First-principles data

Within PBEsol, In4Sn (C2/m) is found to have a density of states N(E) averaged over approximately E_F ± 0.2 eV of 0.436 states/eV per atom.
Within HSE06, a (100)-oriented slab of PdCu3 (around 7 angstroms thick, outermost copper swapped out for cadmium) is found to have a density of states N(E) averaged over approximately E_F ± 0.2 eV of 0.306 states/eV per atom.
Zr6Si2BC (C2/m) was studied in vdW-DF-cx, where its density of states N(E) averaged over approximately E_F ± 0.2 eV equals 0.723 states/eV per atom.
VTa2W3 (P4/mmm) (on the lattice of TiTa2W3) was studied in PBEsol, where its density of states N(E) averaged over approximately E_F ± 0.2 eV equals 0.815 states/eV per atom, its free-carrier plasma energy averaged over all directions equals 7.415 eV, its ħω_p,ab equals 7.619 eV, its unscreened plasma frequency along c equals 6.991 eV, its direction-averaged ρλ equals 6.527 10⁻¹⁶ Ω m² and its resistivity–mean free path product in the basal plane equals 6.138 10⁻¹⁶ Ω m².
Within MS0, a (110)-oriented B2 LaAg surface (15.9 Å thin film) is found to have a density of states N(E) averaged over approximately E_F ± 0.2 eV of 0.892 states/eV per atom.
Within PBEsol+SOC, Fe5Ga (Cmmm) is found to have a density of states N(E) averaged over approximately E_F ± 0.2 eV of 0.873 states/eV per atom, a maximum site-projected spin moment of 2.291 Bohr magnetons and a largest single-atom μ_orb (magnitude) of 0.069 Bohr magnetons.
Within WC, a (010)-oriented Ba3Ga2Ge2 surface (Immm) (12.4 Å thin film) is found to have a density of states N(E) averaged over approximately E_F ± 0.2 eV of 0.527 states/eV per atom.
SrNiP (P-6m2) (constrained to the SrPtP lattice) was studied in LAK, where its density of states N(E) averaged over approximately E_F ± 0.2 eV equals 0.723 states/eV per atom, its mean magnitude of the group velocity on the Fermi surface equals 3.539 10⁵ m/s and its spin polarization around the Fermi energy equals -58.75 %.
Within MS0, Zn2Sc6O (Fm-3m) (constrained to the Mg2Sc6O lattice) is found to have a density of states N(E) averaged over approximately E_F ± 0.2 eV of 0.986 states/eV per atom.
Hf4N (Pm-3m) was studied in PBEsol, where its density of states N(E) averaged over approximately E_F ± 0.2 eV equals 0.850 states/eV per atom.
Within HSE06, Ta2Mo5 (I4/mmm) is found to have a density of states N(E) averaged over approximately E_F ± 0.2 eV of 0.377 states/eV per atom.
MgSc2Pb2 (P4/mbm) was studied in PBEsol, where its density of states N(E) averaged over approximately E_F ± 0.2 eV equals 0.511 states/eV per atom.
Nb2Se3 (P2_1/m) (ε_biax = +1.2% in the (100) plane) was studied in PBEsol+D3(BJ)-ATM, where its density of states N(E) averaged over approximately E_F ± 0.2 eV equals 0.441 states/eV per atom, its energy difference ΔE with respect to the unstrained lattice equals 3.066 meV per atom and its average in-plane normal stress (+ tensile, − compressive) equals 2.145 GPa.
Within SCAN, Cd5Ag (P4/mmm) is found to have a density of states N(E) averaged over approximately E_F ± 0.2 eV of 0.370 states/eV per atom.
Within WC, Hf4C2AsSe (P-6m2) ((0001) biaxial strain, ε_∥ = -2.25%, ε_⊥ = 0) is found to have a density of states N(E) averaged over approximately E_F ± 0.2 eV of 0.295 states/eV per atom.
RhPt3 (Pmmm) was studied in r2SCAN, where its density of states N(E) averaged over approximately E_F ± 0.2 eV equals 1.797 states/eV per atom, its G_Hill equals 83.10 GPa, its Hill Young's modulus E_H equals 226.5 GPa, its ν_VRH equals 0.363, its v_L (polycrystal) equals 4.496 km/s and its transverse acoustic velocity v_T in polycrystalline form equals 2.085 km/s. In experiments on RhPt3 (alloy, Fm-3m), the Young's modulus is 201.3 GPa (compiled from Darling).
Zn5Ge (C2/m) was studied in HSE06, where its density of states N(E) averaged over approximately E_F ± 0.2 eV equals 0.250 states/eV per atom.
TiFe3Al2 (P4/mmm) (ε_biax = -1.2% in the (001) plane) was studied in MS2, where its density of states N(E) averaged over approximately E_F ± 0.2 eV equals 0.422 states/eV per atom, its spin polarization around the Fermi energy equals -50.43 %, its maximum site-projected spin moment equals 1.170 Bohr magnetons, its energy difference ΔE with respect to the unstrained lattice equals 3.991 meV per atom and its average in-plane normal stress (+ tensile, − compressive) equals -4.175 GPa.
a (110)-oriented TaNb4CN4 surface (I4mm) (6.6 Å thin film) was studied in PBEsol, where its density of states N(E) averaged over approximately E_F ± 0.2 eV equals 0.647 states/eV per atom.
Within rMS-RPBEl, Sr2Pd (I4/mmm) (remark: doubtful) is found to have a density of states N(E) averaged over approximately E_F ± 0.2 eV of 0.621 states/eV per atom and a mean magnitude of the group velocity on the Fermi surface of 4.365 10⁵ m/s.
Sc4PtNi2Al (R-3m) was studied in r2SCAN, where its density of states N(E) averaged over approximately E_F ± 0.2 eV equals 0.614 states/eV per atom, its G_Hill equals 41.03 GPa, its Hill Young's modulus E_H equals 109.6 GPa, its elastic stiffness coefficient c11 equals 172.0 GPa, its elastic stiffness coefficient c12 equals 91.04 GPa and its elastic stiffness coefficient c13 equals 77.09 GPa.
Within r2SCAN, Ti2FeN (R-3m) is found to have a density of states N(E) averaged over approximately E_F ± 0.2 eV of 0.538 states/eV per atom, a mean magnitude of the group velocity on the Fermi surface of 2.804 10⁵ m/s, a spin polarization around the Fermi energy of 16.24 %, an elastic stiffness coefficient c11 of 342.9 GPa, an elastic stiffness coefficient c12 of 101.8 GPa and an elastic stiffness coefficient c13 of 57.93 GPa.
Within r2SCAN+rVV10, MoOBr2I2 (C2/m) (ε_biax = +1.5% in the (001) plane) is found to have a density of states N(E) averaged over approximately E_F ± 0.2 eV of 0.227 states/eV per atom, an energy difference ΔE with respect to the unstrained lattice of 4.964 meV per atom and an average in-plane normal stress (+ tensile, − compressive) of 1.889 GPa.
a (010)-oriented Sc3NiCu2 surface (Cmmm) (20.2 Å thin film) was studied in mBEEF, where its density of states N(E) averaged over approximately E_F ± 0.2 eV equals 0.755 states/eV per atom.